DFT results

InRhNd in P-62m by r²SCAN -> formation energy from the elements -0.8 eV/atom
Sr2(SeO4)F2 in C2/c, at 300 K by r²SCAN -> lattice contribution to the thermal conductivity parallel to a 1.9 W m⁻¹ K⁻¹, lattice thermal conductivity κl in the b direction 2.0 W m⁻¹ K⁻¹, κL along c 2.3 W m⁻¹ K⁻¹
Sc2Pt2In3Ge in Cm by r²SCAN -> N_3d(EF) of Sc in states/(eV·Sc atom) 0.48, N_5d(EF) of Pt in states/(eV·Pt atom) 0.11, N_5s(EF) of In in states/(eV·In atom) 0.013, N_5p(EF) of In in states/(eV·In atom) 0.16, N_4s(EF) of Ge in states/(eV·Ge atom) 0.022, N_4p(EF) of Ge in states/(eV·Ge atom) 0.12
AlB2-type hafnium diboride by r²SCAN -> c-axis resistivity–mean free path product 23.27 10⁻¹⁶ Ω m²
BaZn2Si2O7 in Cmcm, neutral Zn vacancy, Zn-rich by r²SCAN -> formation energy before relaxation 7.81 eV, net magnetic moment change Δμ 2 μB
TaSe3 in Pmmn by r2SCAN+rVV10 -> ε′(633 nm) 8.8, ε″(633 nm) 9.3
Pd3B on AlN(10-10) by r²SCAN -> interface energy 1.96 J m-2
CoTiSi in P4/nmm, pressurized to 5 GPa by r2SCAN+rVV10 -> atomic volume 13 Å3/atom
TiAg₂BaF₈ in P2/m by r²SCAN -> lattice parameter a 4.524 Å, lattice constant b 7.609 Å
1L ZrS₂/TiS₂ interface by r2SCAN+rVV10 -> work of adhesion W_adh for rigid separation 0.245 J m-2, interlayer distance 3.25 Å, work function Φ of the contact 5.99 eV, vacuum level shift on adding the 2D layer -0.0585 eV
WScN₃ in P2₁/m, C on the N site, Wyck. 2e, frac. coords [0.63, 0.25, 0.11] by HSE06 -> triple donor level (3+/2+) above Ev 0.29 eV, triple donor level (3+/2+) below Ec 2.30 eV, double donor level (2+/1+) above Ev 0.70 eV, double donor level (2+/1+) below Ec 1.88 eV, donor level (1+/0) above Ev 0.90 eV, donor level (1+/0) below Ec 1.68 eV
MnRbSbTe₃ in P2₁/m by r2SCAN+rVV10 shifted to the HSE06 gap -> computed excess of the optical onset over the energy gap 0.34 eV, optical absorption edge at 10 μm⁻¹ (direct transitions only) 2.06 eV, direct optical absorption coefficient α at λ = 589 nm 12 per μm, ideal solar cell efficiency for a 0.5 μm thick absorber with direct absorption only 20.2 %
Ba₆Ge₅N₂(001) surface in Pmmn, terminated by 2 Ba, with BaGe₂ beneath by r²SCAN -> γ_surf 0.6 J m-2
Zn₃Au₂Ca in P6/mmm by r²SCAN -> ε′(633 nm) -19, ε″(633 nm) 9.5
C₈H₈OS₂ in P-1 by GW (G0W0 from r2SCAN) (remark: doubtful: the cell may not be fully relaxed) -> computed Eg 4.0 eV
a-Zr₀.₇₇Al₀.₂₃O₁.₁₉N₀.₄₆ by r2SCAN+rVV10 (remark: a learned potential made the glass) -> material density 5.07 g/cm3
potassium biselenite in P-1 by r²SCAN -> distance to the convex hull 0.0 meV/atom, E_coh 3.66 eV/atom, D_calc 3.25 g/cm3
KH₃PO₃F in P2₁/c, electron carriers by r2SCAN + SOC -> S (600 K, doping 1e+18 cm⁻³) -725 uV/K, S (600 K, doping 1e+19 cm⁻³) -527 uV/K, S (600 K, doping 1e+20 cm⁻³) -328 uV/K, S (600 K, doping 1e+21 cm⁻³) -134 uV/K
InAuTe₂ in I-42m by HSE06 -> high-frequency dielectric constant 8.13, refractive index 2.85, birefringence magnitude 0.182, below-bandgap Fresnel reflectance 0.231, electronic polarisability 22.4 Å³ per formula unit; vs expt.: InAuTe2 (amorphous): refractive index 3.8 (film, at 650 nm)
Al₂Ca₃As₄ in C2/c by r²SCAN -> phonon free energy at 50 K 34 meV/atom, phonon free energy at 100 K 30 meV/atom, phonon free energy at 200 K 13 meV/atom, phonon free energy at 298 K -16 meV/atom, phonon free energy at 600 K -145 meV/atom, phonon free energy at 1000 K -375 meV/atom
Bi₅SbWO₁₂ in P1, (010) biaxial strain, ε∥ = +4.5%, ε⊥ = 0 by r²SCAN -> avg. NN distance rNN 2.024 Å, shortest Bi–X distance (X in the first shell) 2.102 Å
PdAgS₄ in P2/c by r²SCAN -> N(EF) 0.63 per eV per atom
BiN₂F₅ in Immm by r2SCAN+rVV10 -> average Bader charge of Bi 3.00 e, average Bader charge of N 0.00 e, average Bader charge of F -0.60 e
lanthanum scandium oxide in R-3, same cell size and shape as LaLuO₃ by HSE06 -> computed Eg 5.4 eV; vs expt.: unstrained LaScO3 (Pnma): band gap 6.0 eV (onset of optical conductivity)
lanthanum disulphide in Immm by r²SCAN -> atomic volume 27 Å3/atom; vs expt.: LaS2 (Pnma): volume 22.93 Å³/atom (diffraction)
CoPd6Cu3 in P21/m by r²SCAN -> Co 3d electron count per atom (filled states) 7.5, centre of gravity of the occupied Co 3d states with respect to the Fermi energy -2.71 eV, Pd 4d electron count per atom (filled states) 9.4, centre of gravity of the occupied Pd 4d states with respect to the Fermi energy -2.64 eV, Cu 3d electron count per atom (filled states) 9.8, centre of gravity of the occupied Cu 3d states with respect to the Fermi energy -2.12 eV
V₂HgCl₄ in C2/m by r2SCAN+U+rVV10 -> minimum vanadium–chlorine bond distance d_min 2.49 Å, shortest Hg–Hg distance 3.54 Å
MgV3O8 in Cm by r2SCAN+U -> magnetic moment 0.1 μ_B/atom
Cs3Mg2Cl7 in I4/mmm, electrons by HSE06 + SOC -> S (300 K, doping 1e+18 cm⁻³) -390 uV/K, S (300 K, doping 1e+19 cm⁻³) -201 uV/K, S (300 K, doping 1e+20 cm⁻³) -64 uV/K
Mo₄TaNb₃ in P4/mmm by r2SCAN+rVV10 -> DOS near EF (about ±0.2 eV) 0.564 states/eV per atom
Sn₂Te₃ in Pnma by r2SCAN+rVV10 -> elastic stiffness C44 15.1 GPa, elastic stiffness C55 16.3 GPa, elastic stiffness C66 14.7 GPa
Y₄La in I4/m by r²SCAN -> formation energy from the elements 0.1 eV/atom